Calculated properties

* Mg$_{3}$Rh$_{3}$Sn [R$\bar{3}$m]: r²SCAN mean atomic volume 17.0 Å3/atom
* MnFeCoNiB$_{4}$ [Pm]: r²SCAN mean atomic volume 8.0 Å3/atom
* In2Si2O7 [C2/m]: SOGGA mean atomic volume 12.0 Å3/atom [observed: volume 11.89 Å³/atom (300 K, diffraction)]
* Ge$_{3}$SnSe$_{2}$Te$_{2}$ [P4mm], -1.6% uniaxial deformation along [110]: mBEEF mean atomic volume 26.1 Å3/atom
* Pb$_{4}$Bi$_{4}$Se$_{5}$Te$_{5}$ [Pm], biaxial ε$_{∥}$ = +0.8%, (001) plane: GFN1-xTB (tight binding) mean atomic volume 28.2 Å3/atom
* Hf$_{3}$B$_{2}$Bi [P6$_{3}$/mmc]: r²SCAN mean atomic volume 17.6 Å3/atom
* ScInS2 [P63/mmc]: r²SCAN mean atomic volume 22.5 Å3/atom
* FrInTe$_{2}$ [P6$_{3}$/mmc]: r²SCANh mean atomic volume 38.4 Å3/atom
* NiZrO$_{3}$ [R$\bar{3}$]: HSE mean atomic volume 11.4 Å3/atom
* Ti$_{2}$O$_{3}$F [Pnnm]: r²SCAN+U mean atomic volume 10.6 Å3/atom
* PbZn$_{7}$O$_{8}$ [P3m1], biaxial ε$_{∥}$ = +1.5%, (0001) plane: r²SCAN mean atomic volume 13.0 Å3/atom
* Sc2ZrWO8 [I-4]: r²SCAN mean atomic volume 11.1 Å3/atom